{"formula": "delta-germanium disulfide", "xc": "r²SCAN+rVV10", "remark": "without LO-TO splitting", "ω_max(Γ) [cm-1]": 434}
{"formula": "Co1 Cr1 In1 S3", "sg": "P21/m", "xc": "r2SCAN meta-GGA", "remark": "without LO-TO splitting", "ω_max(Γ) [cm-1]": 367}
{"formula": "Pb1 Si5 Sn2", "sg": "Cmm2", "xc": "GFN1-xTB (tight binding)", "remark": "without LO-TO splitting", "ω_max(Γ) [cm-1]": 437}
{"formula": "Ag1 O5 Se1 V1", "sg": "Pbcm", "xc": "r2SCAN meta-GGA", "remark": "has imaginary modes; without LO-TO splitting", "ω_max(Γ) [cm-1]": 971}
{"formula": "Fe1 O7 P2 Sr1", "sg": "P21/c", "xc": "r²SCAN+U", "remark": "without LO-TO splitting", "ω_max(Γ) [cm-1]": 1162}
{"formula": "chalcopyrite silver indium telluride", "case": "+2.25% uniaxial strain along [110]", "lab value": "unstrained AgInTe2 (I-42d): highest zone-centre phonon = 168 cm⁻¹ (far-infrared reflectivity)", "xc": "AM05", "remark": "without LO-TO splitting", "ω_max(Γ) [cm-1]": 164}
{"formula": "gadolinium pyrosilicate", "sg": "C2/m", "xc": "r2SCAN meta-GGA", "remark": "without LO-TO splitting", "ω_max(Γ) [cm-1]": 1064}
{"formula": "Al3 Ni4 Zn1", "sg": "P4/mmm", "xc": "DFT (PBEsol)", "remark": "without LO-TO splitting", "ω_max(Γ) [cm-1]": 359}